Measured properties

CuY3SnSe7 (hexagonal, P63, Z = 2) | lab-measured | volume of the unit cell 564.8 Å³, or 23.53 Å³ per atom
K2Te (antifluorite, Fm-3m, 12 atoms per cell) | lab-measured | volume of the unit cell 541.7 Å³, or 45.15 Å³ per atom
Nb2P3O12 (R-3c, hexagonal axes, 102 atoms per cell, diffraction) | lab-measured | volume of the unit cell 1449 Å³, or 14.21 Å³ per atom
C7H5AlCl2O2 (P-1, Z = 2, 100 K, diffraction) | lab-measured | volume of the unit cell 456.3 Å³, or 13.42 Å³ per atom
Na3AuS2 (R-3c, hexagonal axes, Z = 6, single crystal, X-ray diffraction) | lab-measured | volume of the unit cell 839 Å³, or 23.31 Å³ per atom
Ce5In4Pt2 (Pbam, 22 atoms per cell, 291 K, diffraction) | lab-measured | volume of the unit cell 582.4 Å³, or 26.47 Å³ per atom
YN (Fm-3m, Z = 4, X-ray diffraction) | lab-measured | volume of the unit cell 116.2 Å³, or 14.53 Å³ per atom
CsGdZnTe3 (Cmcm, Z = 4, 153 K, diffraction) | lab-measured | volume of the unit cell 863.5 Å³, or 35.98 Å³ per atom
Dy2Sn2O7 (Fd-3m, 88 atoms per cell, experimental value quoted from Denisova et al.) | lab-measured | volume of the unit cell 1125 Å³, or 12.79 Å³ per atom
Nb3Sn (Cr3Si type, Pm-3n, Z = 2) | lab-measured | volume of the unit cell 148.1 Å³, or 18.51 Å³ per atom
TiN (fcc metal lattice, Fm-3m, Z = 4, 298 K) | lab-measured | volume of the unit cell 76.17 Å³, or 9.52 Å³ per atom
Cs5CeCu2N12O24 (Pn-3, 88 atoms per cell, diffraction) | lab-measured | volume of the unit cell 1331 Å³, or 15.12 Å³ per atom
C10H18MgN12O6 (P-1, 47 atoms per cell, 100 K, diffraction) | lab-measured | volume of the unit cell 466.8 Å³, or 9.93 Å³ per atom
NiZn (β1, tetragonal AuCu type, P4/mmm, Z = 1) | lab-measured | volume of the unit cell 24.53 Å³, or 12.26 Å³ per atom
NiAl (β, ordered bcc, Pm-3m, 2 atoms per cell) | lab-measured | volume of the unit cell 24.64 Å³, or 12.32 Å³ per atom
CsMnCl3 (CsMnCl3-I, rhombohedral, R3m, hexagonal axes, Z = 9, single crystal, X-ray diffraction) | lab-measured | volume of the unit cell 1265 Å³, or 28.11 Å³ per atom
LiFePO4 (olivine, Pnma, 28 atoms per cell, single crystal, 300 K, Pnma setting, powder XRD) | lab-measured | volume of the unit cell 291 Å³, or 10.39 Å³ per atom
Pd3Bi2S2 (I213, 28 atoms per cell, 293 K, X-ray powder diffraction) | lab-measured | volume of the unit cell 572.4 Å³, or 20.44 Å³ per atom
BaNdFe2O5 (Pmc21, Z = 2, diffraction) | lab-measured | volume of the unit cell 239.7 Å³, or 13.32 Å³ per atom
NbIr (P4/mmm, 2 atoms per cell, diffraction) | lab-measured | volume of the unit cell 31.37 Å³, or 15.68 Å³ per atom
NbB2 (C32, P6/mmm, 3 atoms per cell, B-rich) | lab-measured | volume of the unit cell 27.29 Å³, or 9.10 Å³ per atom
NbSi2 (P6422, 9 atoms per cell, diffraction) | lab-measured | volume of the unit cell 131.1 Å³, or 14.57 Å³ per atom
Hg3Te2Cl2 (I213, 28 atoms per cell, diffraction) | lab-measured | volume of the unit cell 812.2 Å³, or 29.01 Å³ per atom
In2P3H3O9 (P63/m, Z = 2, 293 K, diffraction) | lab-measured | volume of the unit cell 453.7 Å³, or 13.34 Å³ per atom